First-principles data

CsTmS2 (R-3m) by r2SCAN+rVV10 and r2SCAN → Fröhlich α (electrons) 1.79, electron polaron binding energy Ep 61 meV, effective mass of the electron polaron 0.66 mₑ, Fröhlich α (holes) 2.33, binding energy of the hole polaron 79 meV, effective mass of the hole polaron 1.4 mₑ
high-pressure clinoenstatite (MgSiO3) (C2/c), +2% biaxial strain in the (100) plane, other dimensions held by r2SCAN meta-GGA → median energy of optical transitions 13.38 eV, ΔE vs. the undeformed cell 6.868 meV/atom, average in-plane stress (tensile positive) 5.634 GPa
BiScRuO6 (P-31c), (0001) face, terminated by half a plane of Bi over 3 O by r2SCAN meta-GGA → surface relaxation Δz of the outer Bi atoms (relative to the slab center, outward positive) -0.25 angstrom
Ba6Te3SeS2 (C2/m), point defect V_{Te}, Wyck. 2a, frac. coords. 0 0 0 by HSE06 hybrid DFT (remark: further charges may be stable) → (2+/+) thermodynamic transition level above the valence band edge 1.51 eV, (2+/+) thermodynamic transition level below the conduction band edge 0.84 eV
Ba5Si2N6 (C2/m) by r2SCAN meta-GGA → E_hull 34 meV/atom, cohesive energy 4.76 eV per atom, calculated density 5.55 g/cm³
amorphous 43.9In2O3·40.3SiO2·15.8SnO2 by r2SCAN+rVV10 (remark: a learned potential made the glass; this method failed its lab check; its conductivities tend to be low) → kAF (T = 100 K) 0.374 W/m-K, kAF (T = 150 K) 0.481 W/m-K, kAF (T = 200 K) 0.551 W/m-K, kAF (T = 250 K) 0.599 W/m-K, kAF (T = 400 K) 0.676 W/m-K, kAF (T = 500 K) 0.700 W/m-K
BaSrIrGe (R3m) by r2SCAN+rVV10 → L* value 72, a* -3, b* value -1, metric chroma C*ab 3
Ag5In2F12 (C2/m) by r2SCAN meta-GGA → net magnetization 0.00 Bohr magnetons per atom
CaRuRh2Ga4 (R-3m) by r2SCAN meta-GGA → stiffness coefficient c11 234 GPa, stiffness coefficient c12 100 GPa, stiffness coefficient c13 52.7 GPa, stiffness coefficient c33 120 GPa, stiffness coefficient c44 54.6 GPa, stiffness coefficient c14 -24.7 GPa
AuCuGa2O4 (P-6m2) by MACE-MPA-0 (machine-learned potential) → B0 127 GPa
SbPO4 (P2_1/m) by r2SCAN+rVV10 → B0 46 GPa [measured: bulk modulus 36 GPa (monoclinic layered, 300 K, high-pressure powder XRD)]
YMn2Si2 (I4/mmm), (001) surface, ending in half a plane of Y over Si by r2SCAN meta-GGA → isotropic part of the surface stress tensor (positive for tension) 0.5 N/m
CsVP2O7 (P2_1/c) by r2SCAN+U → mean atomic volume 14.3 A^3/atom [measured: volume 14.11 Å³/atom (diffraction)]
In2Ga3P2Sb3 (R3m) by PET-OMAD-S (machine-learned potential) → mean atomic volume 27.2 A^3/atom
Sc2Zr2BiAs (I4mm), point defect Pb_{Bi}, 1/5 substitution by r2SCAN meta-GGA → density of states within about 0.4 eV of the Fermi energy 0.844 states/eV per atom
amorphous 60HfO2·28ZrO2·12TiO2 by r2SCAN+rVV10 (remark: a learned potential made the glass; this method failed its lab check; its conductivities tend to be low) → kAF (T = 600 K) 1.07 W/m-K
BaLaPd10 (Pmmm) by r2SCAN meta-GGA → density of electronic states at εF 0.96 per eV per atom
BaCr2As2 (I4/mmm) by r2SCAN meta-GGA → magnitude of the Cr quadrupole coupling constant 7.15 MHz, highest-frequency Cr NQR line 3.58 MHz, principal component of the electric field gradient at the arsenic site 5.69 ×10²¹ V/m², ηQ(As) 0.00, magnitude of the As quadrupole coupling constant 42.8 MHz, highest-frequency As NQR line 21.4 MHz
HfO (P-62m), -2% [11-20] uniaxial strain by HSE06 hybrid DFT → computed Eg^dir 0.516 eV, ΔE vs. the undeformed cell 5.553 meV/atom, longitudinal stress in uniaxial tension (+) or compression (−) -7.164 GPa
SrGaBrCl2 (P2_1/m) by r2SCAN+rVV10 shifted to the HSE06 gap → index of refraction for b-polarized light (589 nm) 1.86, 589 nm refractive index along an indicatrix axis inclined at 3° to a 1.86, refractive index (589 nm, nearly ⊥ ab plane) 1.89
AgVOF4 (P2_1/c), (001) face, terminated by F over O by r2SCAN meta-GGA → specific surface energy 0.20 J/m^2
TlBiZn2Cl8 (R-3) by r2SCAN meta-GGA → band gap Eg neglecting spin-orbit coupling (r2SCAN) 3.70 eV
a-Si36.36N18.18O45.45, point defect Al_{Si} by HSE06 hybrid DFT (remark: this method failed its lab check in oxides; a learned potential made the glass; HSE06 spreads holes too much in silica) → site-to-site spread (1σ) of the (0/-1) transition level above the valence band maximum 0.18 eV
Ga4BiAs3 (P-43m) by r2SCAN+rVV10 → ΔHf -0.27 eV per atom
KLiS (P6_3/mmc), point defect Bi_{S}, 1/8 substitution by r2SCAN meta-GGA → computed maximum gap around the Fermi energy 1.492 eV, computed energy gap between occupied and unoccupied states 0.000 eV
RbCe2SbS8 (Cm) by r2SCAN+rVV10 → computed lowest direct bandgap including spin-orbit interaction 0.97 eV
Be2Si2As3P (C2) by r2SCAN meta-GGA → calculated density 3.73 g/cm³, ΔE vs. competing phases 4 meV/atom, cohesive energy 3.94 eV per atom
Ni5Cu (P4/mmm) by r2SCAN meta-GGA → a-axis lattice constant 2.475 angstrom, lattice parameter c 10.46 angstrom, calculated density 9.254 g/cm³, average nearest-neighbor distance 2.449 angstrom
In2AlSb3 (I-4m2), (116) face by r2SCAN+rVV10 → VBM depth below vacuum 4.88 eV
2H-WS2, [1-100] axis strained by -4.5%, remaining dimensions unchanged by rev-vdW-DF2 → ΔE vs. the undeformed cell 31.05 meV/atom, longitudinal stress in uniaxial tension (+) or compression (−) -12.68 GPa
Cu2CdSiSe2S2 (Fmm2) by r2SCAN shifted to the HSE06 gap → refractive index in the long-wavelength limit 2.61, ε∞ 6.83, index of refraction at 589 nm 2.89, Δn(λ → ∞) 0.076, birefringence (λ = 589 nm) 0.148, energy at which direct absorption first reaches 1 per micrometre 1.96 eV
Ac2Fe2Si2C (C2/m) by r2SCAN meta-GGA → Bader partial charge averaged over Ac sites 1.68 e, Bader partial charge averaged over Fe sites -0.03 e, Bader partial charge averaged over Si sites -0.91 e, Bader partial charge averaged over C sites -1.48 e